{"compound": "Co2Si", "space_group": "Fm-3m", "method": "PBEsol", "minimum optical phonon frequency ω_min at the Γ point (imaginary modes negative) [cm⁻¹]": 244.4}
{"compound": "tetragonal NbRh", "space_group": "P4/mmm, #123", "method": "BEEF-vdW", "minimum optical phonon frequency ω_min at the Γ point (imaginary modes negative) [cm⁻¹]": 150.5}
{"compound": "Ti2Ir3Al", "space_group": "P4/mmm", "method": "HISS", "minimum optical phonon frequency ω_min at the Γ point (imaginary modes negative) [cm⁻¹]": 47.08}
{"compound": "Hf2S", "space_group": "P63/mmc", "system": "+1.5% biaxial strain in the (0001) plane, other dimensions held", "method": "PBEsol", "minimum optical phonon frequency ω_min at the Γ point (imaginary modes negative) [cm⁻¹]": 74.95}
{"compound": "Ti2S3Se", "space_group": "C2/m", "system": "on the lattice of Zr2S3Se", "method": "rVV10", "minimum optical phonon frequency ω_min at the Γ point (imaginary modes negative) [cm⁻¹]": -82.79}
{"compound": "Al5P4Sb", "space_group": "I-4", "system": "-4.5% biaxial strain in the (001) plane", "method": "PBEsol", "minimum optical phonon frequency ω_min at the Γ point (imaginary modes negative) [cm⁻¹]": 106.8, "Tr(κL)/3 at 300 K [W/(m K)]": 20.18, "κL perpendicular to c at 300 K [W/(m K)]": 19.87, "phonon thermal conductivity along the c-axis at 300 K [W/(m K)]": 20.80, "mean phonon thermal conductivity κph at 300 K, excluding phonon-isotope scattering [W/(m K)]": 20.35}
{"compound": "tetragonal LaAg2GeSi", "space_group": "I4mm, #107", "method": "HISS", "minimum optical phonon frequency ω_min at the Γ point (imaginary modes negative) [cm⁻¹]": 91.23}
{"compound": "CsNaZnS2", "space_group": "I-4m2", "method": "PBEsol", "minimum optical phonon frequency ω_min at the Γ point (imaginary modes negative) [cm⁻¹]": 53.29, "average ε∞": 4.799, "zero-frequency electronic refractive index (directional average)": 2.191, "ne − no": -0.153}
{"compound": "tetragonal LaCo2B2", "space_group": "I4/mmm, #139", "system": "-3% equibiaxial strain in (001), other strain components zero", "method": "r2SCAN", "minimum optical phonon frequency ω_min at the Γ point (imaginary modes negative) [cm⁻¹]": 133.5, "basal-plane ρe-ph at 300 K [μΩ cm]": 21.74, "e-ph resistivity at 300 K (I ∥ c) [μΩ cm]": 14.48, "λ": 0.316, "electronic mean free path at T = 300 K [nm]": 7.723, "measured": "unstrained LaCo2B2 (I4/mmm): resistivity 70 μΩ cm (polycrystal, 300 K, DC four-probe)"}
{"compound": "monoclinic ordered Ge0.25Si0.75", "space_group": "C2/m, #12", "method": "PET-OMat-S (machine-learned potential)", "minimum optical phonon frequency ω_min at the Γ point (imaginary modes negative) [cm⁻¹]": 92.66}
{"compound": "Al4Se3S2", "space_group": "C2/m", "method": "r2SCAN", "minimum optical phonon frequency ω_min at the Γ point (imaginary modes negative) [cm⁻¹]": 99.29}
{"compound": "β-InCl", "method": "PBEsol", "minimum optical phonon frequency ω_min at the Γ point (imaginary modes negative) [cm⁻¹]": 24.33}
{"compound": "monoclinic InAl2GaBAs5", "space_group": "Cm, #8", "system": "(001)-plane biaxial strain: +1%", "method": "r2SCAN", "minimum optical phonon frequency ω_min at the Γ point (imaginary modes negative) [cm⁻¹]": 57.48}
{"compound": "orthorhombic Ag2In", "space_group": "Cmcm, #63", "system": "(001)-plane biaxial strain: +0.75%", "method": "r2SCAN", "remark": "doubtful: the k-mesh, or the interpolation on it, may be too coarse", "minimum optical phonon frequency ω_min at the Γ point (imaginary modes negative) [cm⁻¹]": 62.65}
{"compound": "trigonal RbPtO6Cl", "space_group": "P312, #149", "method": "PBEsol", "minimum optical phonon frequency ω_min at the Γ point (imaginary modes negative) [cm⁻¹]": 65.35, "average ε∞": 4.983, "zero-frequency electronic refractive index (directional average)": 2.232, "ne − no": -0.849}
{"compound": "BaHfN2", "space_group": "I-42d", "method": "PBEsol", "minimum optical phonon frequency ω_min at the Γ point (imaginary modes negative) [cm⁻¹]": 91.29, "average ε∞": 6.571, "zero-frequency electronic refractive index (directional average)": 2.563, "ne − no": -0.122}